Simulation summary

When Nd2CuO4 (I4/mmm) is measured, the volume is 13.45 Å³/atom (20 K, diffraction). neodymium copper oxide (Nd2CuO4) [No. 139] was studied in MACE-MPA-0 (machine-learned potential), where its volume equals 13.9 Å³/atom.
Within r2SCAN, CuBC4N4 [No. 215] is found to have a volume of 15.6 Å³/atom.
Within r²SCAN+rVV10, orthorhombic Pd3Te2(010)/cubic KCl(100) is found to have a shortest distance across of 2.69 Å and an interface dipole of 1.08 eV.
Within r²SCAN+rVV10 shifted to the HSE06 gap, KTlCdGeTe4 [No. 23] is found to have a refractive index at 589 nm (along a) of 4.15, a refractive index at 589 nm (along b) of 3.54 and a refractive index at 589 nm (along c) of 3.55.
Within r²SCAN+U+rVV10 shifted to the HSE06 gap, nickel rhodium fluoride (NiRh2F12) [No. 2] is found to have a refractive index at long wavelengths of 2.06, an electronic permittivity of 4.26, a refractive index at 589 nm of 2.09, a birefringence at long wavelengths of 0.085, a birefringence at 589 nm of 0.656 and an onset of direct absorption at 1 per μm of 1.99 eV.
Within r2SCAN, the (0001) surface of GeMoO2 [No. 166] is found to have a surface energy of 0.76 J/m2.
Within r2SCAN, Ge5SSeTe3 [Cm] (remark: without LO-TO splitting) is found to have a top optical phonon of 254 cm-1.
A thin (010)-oriented layer of intermetallic Co5NiGa6 (≈12-Å-thick layer, film plane {110} in the underlying cubic frame, outermost Co exchanged for Ru) was studied in mBEEF, where its work function equals 4.89 eV.
Y3Mg3PdCuGa [No. 174] was studied in r2SCAN, where its absorption of a small sphere in water (400 to 700 nm) equals 22 μm²/μm³ and its absorption of a small sphere in water (700 to 1350 nm) equals 5.6 μm²/μm³.
intermetallic RuAg2Cu3 [No. 156] (+2.4% biaxial (0001) strain at constant perpendicular cell length) was studied in r2SCAN, where its density of states within about 0.2 eV of the Fermi level equals 0.454 states/eV per atom and its spin polarisation near the Fermi level equals -12.85 %.
Within r2SCAN, intermetallic LaMg2Cu9 [No. 194] is found to have a resistivity at 300 K (a) of 31 μΩ cm and a resistivity at 300 K (c) of 16 μΩ cm.
ZnSbF6 [No. 148] was studied in r2SCAN, where its nearest neighbours (Zn–F) equals 2.02 Å and its nearest neighbours (Sb–F) equals 2.04 Å.
Ba3In2As2P2 [Cm] was studied in PBEsol, where its volume equals 29.4 Å³/atom.
Sc2CoPtC [P4/mmm] was studied in r2SCAN, where its mean Bader charge (Sc) equals 1.70 e, its mean Bader charge (Co) equals 0.13 e, its mean Bader charge (Pt) equals -1.82 e and its mean Bader charge (C) equals -1.71 e.
intermetallic Hf3Ga [No. 221] was studied in r2SCAN, where its field gradient Vzz (Hf) equals -11.5 ×10²¹ V/m², its field gradient's asymmetry (Hf) equals 0.00, its quadrupole coupling size (Hf) equals 935 MHz, its highest NQR line (Hf) equals 200 MHz and its field gradient Vzz (Ga) equals 0.00 ×10²¹ V/m².
rhodium zinc boride (Rh8Zn5B4) [No. 65] was studied in r2SCAN, where its unscreened plasma energy of free electrons equals 3.95 eV, its least unscreened plasma energy over polarisations equals 2.87 eV, its lowest plasmon equals 16.80 eV, its sunlight absorbed by an opaque piece equals 46 %, its daylight through a 10 nm film equals 27 % and its width of hyperbolic range equals 0.00 eV.
Within r²SCAN+rVV10, CH8N10 [P-1] is found to have an electron mass (at 18° from [10−1]) of 5.4 m_e, an electron mass (at 24° from a) of 9.0 m_e and an electron mass (at 15° from the normal to the ac plane) of 26 m_e.
As measured, BaY2O4 (orthorhombic, Pnma) has a Young's modulus of 108 GPa. barium yttrium oxide (BaY2O4) [No. 227] was studied in r2SCAN, where its shear modulus equals 33.9 GPa, its Young's modulus equals 92.3 GPa, its Poisson ratio equals 0.36, its density equals 5.10 g/cm³, its hydrostatic bulk modulus equals 112 GPa and its universal anisotropy index equals 1.0.
Zr6BBi2 [No. 189] was studied in r2SCAN, where its interband ε2 (0.5 eV) equals 32, its interband ε2 (0.75 eV) equals 41, its interband ε2 (1 eV) equals 35, its interband ε2 (1.25 eV) equals 32, its interband ε2 (1.5 eV) equals 31 and its interband ε2 (2 eV) equals 21.
lithium silver strontium chloride (LiAgSrCl4) [No. 74] was studied in r²SCAN+rVV10, where its energy above hull equals 86 meV/atom, its cohesive energy equals 3.68 eV/atom and its density equals 3.28 g/cm³.
Selenium vacancy hopping in orthorhombic GeSe (ion charge: -2, path: the easiest that leads in all three directions) was studied in r²SCAN+rVV10 on a learned potential's paths, where its migration barrier in all three directions equals 1.07 eV.
Ti2RuRh [P4/mmm] was studied in r2SCAN (remark: metallic, and in good metals electrons carry most of the heat), where its bulk over shear modulus equals 2.96, its longitudinal sound speed equals 6.08 km/s, its transverse sound speed equals 2.93 km/s, its mean sound speed equals 3.30 km/s, its Debye temperature equals 402 K and its minimum lattice thermal conductivity equals 1.1 W/(m K).
barium strontium telluride (Ba2SrTe2) [No. 127] was studied in r²SCAN+rVV10, where its reflectance (450 nm) equals 18 %, its reflectance (550 nm) equals 17 %, its reflectance (633 nm) equals 24 % and its reflectance (650 nm) equals 25 %.
Within LDA, intermetallic VNi [No. 38] is found to have a calculated band gap of 0.00 eV.
Within r²SCAN+rVV10 with HSE06 band edges, P4/mmm Sr2Nb5O9(001) on I41/amd HfSiO4(110) (remark: this method failed a lab check: a barrier's change between two metals on one substrate) is found to have an electron barrier of 1.43 eV and a hole barrier of 5.86 eV.
Within the study of a defect (r²SCAN+rVV10, along one configuration coordinate), germanium incorporated on the selenium sublattice (Ge_Se) in Te2SeO7 [No. 31] is found to have a width of the defect's emission band at half its height, at 300 K of 0.66 eV and a defect's Huang-Rhys factor of 13.6.
Within r2SCAN, intermetallic Co2NiPt8 [No. 12] is found to have an energy of formation of -0.10 eV/atom.
Within HSE06+D3, VSe7F48 [No. 148] is found to have a density of 3.06 g/cm³ and an energy above competing phases of 36 meV/atom.
Within PET-MAD-S 1.6 (machine-learned potential), tantalum molybdenum nitride (Ta3MoN2) [No. 156] (biaxially strained by -1.5% in the (0001) plane) is found to have a volume of 12.9 Å³/atom.
The (001) surface of thorium tin telluride (ThSnTe) [No. 129] was studied in r²SCAN+rVV10, where its work function equals 4.26 eV.
ZnAl2SeS3 [P1] was studied in r2SCAN (remark: signs depend on the cell's orientation), where its second-harmonic coefficient (d32) equals -0.48 pm/V, its second-harmonic coefficient (d22) equals -0.31 pm/V, its second-harmonic coefficient (d16) equals -0.10 pm/V and its second-harmonic coefficient (d12) equals -0.08 pm/V.
Within r²SCAN+U, SrZnCoF6 [P-31c] is found to have a net moment of 0.33 μB/atom.